First-principles data

theta-Al2O3 (No. 12); PBEsol; average linear CTE at 300 K 4.245 10⁻⁶/K; overall Grueneisen parameter (T = 300 K) 0.858; isobaric heat capacity at 300 K 81.05 J/(mol K); S at 298.15 K 59.50 J/(mol K) [experiment: Al2O3 (R-3c): Grüneisen parameter = 1.34 (300 K, from measured expansion); Al2O3 (alpha, R-3c): standard entropy = 50.92 J/(mol K) (298.15 K); Al2O3 (corundum, R-3c): heat capacity = 77 J/(mol K) (293 K, 99% Al2O3); Al2O3 (sapphire, R-3c): linear thermal expansion coefficient = 6.5 10⁻⁶/K (below 500 C)]
face-centered cubic Pt; PET-OMAD-S (machine-learned potential); average linear CTE at 300 K 9.477 10⁻⁶/K; overall Grueneisen parameter (T = 300 K) 2.800; isobaric heat capacity at 300 K 24.75 J/(mol K); S at 298.15 K 40.34 J/(mol K) [experiment: linear thermal expansion coefficient = 9.1 10⁻⁶/K (298 to 373 K), Grüneisen parameter = 2.63 (at normal volume (V/V0 = 1)), heat capacity = 25.4 J/(mol K) (300 K), standard entropy = 41.8 J/(mol K) (fcc, 298 K)]
Pd2PtTe6 (No. 148); PET-OMAD-S (machine-learned potential); average linear CTE at 300 K 13.45 10⁻⁶/K; overall Grueneisen parameter (T = 300 K) 1.794; isobaric heat capacity at 300 K 222.66 J/(mol K); S at 298.15 K 374.67 J/(mol K)
Sn3PbTe4 (Pm-3m); PET-OMAD-S (machine-learned potential); average linear CTE at 300 K 21.75 10⁻⁶/K; overall Grueneisen parameter (T = 300 K) 2.118; isobaric heat capacity at 300 K 205.28 J/(mol K); S at 298.15 K 414.80 J/(mol K)
rock-salt MgTe; PBEsol; average linear CTE at 300 K 18.52 10⁻⁶/K; overall Grueneisen parameter (T = 300 K) 1.811; isobaric heat capacity at 300 K 49.40 J/(mol K); S at 298.15 K 78.98 J/(mol K) [experiment: MgTe (hexagonal, P63mc): standard entropy = 74.5 J/(mol K) (298 K)]
zinc-blende SiC; PBEsol; average linear CTE at 300 K 2.344 10⁻⁶/K; overall Grueneisen parameter (T = 300 K) 0.712; isobaric heat capacity at 300 K 27.30 J/(mol K); S at 298.15 K 17.028 J/(mol K) [experiment: linear thermal expansion coefficient = 4.2 10⁻⁶/K (3C), heat capacity = 27.6 J/(mol K) (β, 298 K, whisker), standard entropy = 16.5 J/(mol K) (cubic, 298 K); SiC (phase not stated): Grüneisen parameter = 0.76 (300 K)]
delafossite AgInO2 (R-3m); PET-OMAD-S (machine-learned potential); average linear CTE at 300 K 7.054 10⁻⁶/K; overall Grueneisen parameter (T = 300 K) 1.042; isobaric heat capacity at 300 K 83.20 J/(mol K); S at 298.15 K 108.20 J/(mol K)
zinc-blende GaN (F-43m); PBEsol; average linear CTE at 300 K 3.887 10⁻⁶/K; overall Grueneisen parameter (T = 300 K) 0.847; isobaric heat capacity at 300 K 35.58 J/(mol K); S at 298.15 K 32.78 J/(mol K) [experiment: GaN (P63mc): heat capacity = 35.4 J/(mol K) (single crystal, 298 K, DSC), standard entropy = 36.4 J/(mol K) (at 298 K, by low-temperature heat-capacity calorimetry); GaN (hexagonal, P63mc): linear thermal expansion coefficient = 5.59 10⁻⁶/K (used for in-plane mismatch)]
ordered Al0.5In0.5P (No. 8); PET-OMAD-S (machine-learned potential); average linear CTE at 300 K 2.927 10⁻⁶/K; overall Grueneisen parameter (T = 300 K) 0.408; isobaric heat capacity at 300 K 43.54 J/(mol K); S at 298.15 K 54.72 J/(mol K)
zircon-type ScVO4 (I41/amd); PBEsol; average linear CTE at 300 K 5.461 10⁻⁶/K; overall Grueneisen parameter (T = 300 K) 1.001; isobaric heat capacity at 300 K 111.06 J/(mol K); S at 298.15 K 110.82 J/(mol K) [experiment: linear thermal expansion coefficient = 3.9 10⁻⁶/K (zircon, along a, 293 to 1473 K, high-temperature XRD)]
AgGaTe2 (No. 122); PET-OMAD-S (machine-learned potential); average linear CTE at 300 K 9.082 10⁻⁶/K; overall Grueneisen parameter (T = 300 K) 0.937; isobaric heat capacity at 300 K 97.32 J/(mol K); S at 298.15 K 177.88 J/(mol K) [experiment: linear thermal expansion coefficient = 9.12 10⁻⁶/K (chalcopyrite, 301 K, average over axes, X-ray powder diffraction), standard entropy = 186.8 J/(mol K) (298 K, EMF)]
TaMn (No. 221); r²SCAN; average linear CTE at 300 K 5.113 10⁻⁶/K; overall Grueneisen parameter (T = 300 K) 1.442; isobaric heat capacity at 300 K 46.30 J/(mol K); S at 298.15 K 56.28 J/(mol K)